- Na₃BaBiO₅ (space group C2/m): r2SCAN+rVV10 density 5.27 g/cm3, cohesive energy Ec 4.06 eV atom⁻¹
- GeP₃ (germanium triphosphide) (space group R-3m): PBE+rVV10L enthalpy of formation -0.03 eV atom⁻¹
- KTaO₃ (potassium tantalum oxide) (space group Pm-3m), -1.2% isotropic strain within the (001) plane: WC average electron effective mass 0.39 m0; vs lab value: KTaO3 (Pm-3m): electron mass = 0.5 m_e (density-of-states, degenerate n-type, Schottky barrier tunnelling)
- Sb(SO₄)Cl (space group Cc): DFT-r2SCAN calculated energy band gap 4.38 eV
- ScAgS2 (space group P3m1): DFT-PBEsol lowest optical phonon frequency at Γ (imaginary shown as negative) 60.81 cm⁻¹, relative permittivity εr (electronic contribution, averaged over directions) 8.896, polarization-averaged long-wavelength refractive index 2.983
- Al₂NP (space group R-3m): DFT-PBE volume per atom 12.1 Å³ per atom
- delafossite copper indium oxide (space group R-3m): HSE03 calculated energy band gap 1.44 eV
- NbW₂Mo₂ (space group Fmmm): PET-MAD-S 1.6 (machine-learned potential) lowest optical phonon frequency at Γ (imaginary shown as negative) 66.41 cm⁻¹
- RbTl₂BrCl₂ (space group P4/mmm): r2SCAN+rVV10 volume per atom 29.1 Å³ per atom
- LiMg₄In (space group Amm2): phonons alone in r2SCAN, at 300 K electronic mean free path ℓ at T = 300 K calculated with r²SCAN 17.5 nm
- B2 HfRu (space group Pm-3m): DFT-PBE volume per atom 17.0 Å³ per atom; vs lab value: volume = 16.77 Å³/atom (diffraction)
- MgGaSbSe (space group Pmn2₁): DFT-PBE density 4.25 g/cm3, E_hull (compound itself excluded from the hull) 87 meV atom⁻¹, cohesive energy Ec 2.99 eV atom⁻¹
- KAs₄O₆Cl (space group P6/mmm): rev-vdW-DF2 enthalpy of formation -1.43 eV atom⁻¹
- FeOCl·2H₂O (space group C2/c): r2SCAN+rVV10 largest atomic magnetic moment 3.47 μB, saturation magnetization 0.00 T, energy advantage of parallel spin alignment over the best alternative arrangement -414 meV per magnetic atom
- BiPaO₄ (space group Pmmn): BEEF-vdW enthalpy of formation -2.65 eV atom⁻¹
- Na₃VO₄ (trisodium vanadate) (space group P-43m), temperature: 300: Boltzmann equation in r2SCAN directionally averaged lattice contribution to the thermal conductivity at 300 K (DFT, r2SCAN) 6.8 W m-1 K-1
- NaTl-type NaIn: DFT-PBEsol unit cell dimension a 7.312 Å, density 4.683 g/cm3, mean distance to the closest neighbouring atom 3.166 Å, minimum first-shell coordination distance d_min of In 3.166 Å, longest In bond length in the first coordination shell 3.166 Å; vs lab value: a = 7.312 Å (NaTl type (B32)), density = 4.7 g/cm³ (B32)
- Li2MgO2 (space group I212121): DFT-r2SCAN enthalpy of formation -2.26 eV atom⁻¹
- cubic rhenium(VI) oxide (space group Pm-3m), at 5 gigapascals: DFT-PBEsol (remark: doubtful) density of states N(E) averaged over approximately EF ± 0.2 eV 0.212 states/eV per atom
- BaGa2Se2S2 (space group Cccm): DFT-r2SCAN volume per atom 27.8 Å³ per atom
- Mn2SbI (space group R-3m): r2SCAN+rVV10 effective hole mass mh* along the direction of largest mass 1.34 m0, splitting between the top two valence bands at the VBM 0.00 eV, minimum interband spacing to the next-higher band over near-edge electron states 0.75 eV, smallest energy separation to the next band among states near the valence band maximum 0.00 eV
- KFeTe₂ (space group C2/c), +3% isotropic strain within the (010) plane: DFT-HSE06 (remark: doubtful: it includes the strain energy of another functional's geometry) E_strained − E_unstrained -6.643 meV atom⁻¹
- Ge₂P₂Te, ultrathin sheet, bilayer, parallel stacking, P over Ge: PBE+D3 density of states N(E) averaged over approximately EF ± 0.2 eV 0.385 states/eV per atom
- CaGdReO₆ (space group C222): DFT-r2SCAN magnetic moment 0.00 μ_B/atom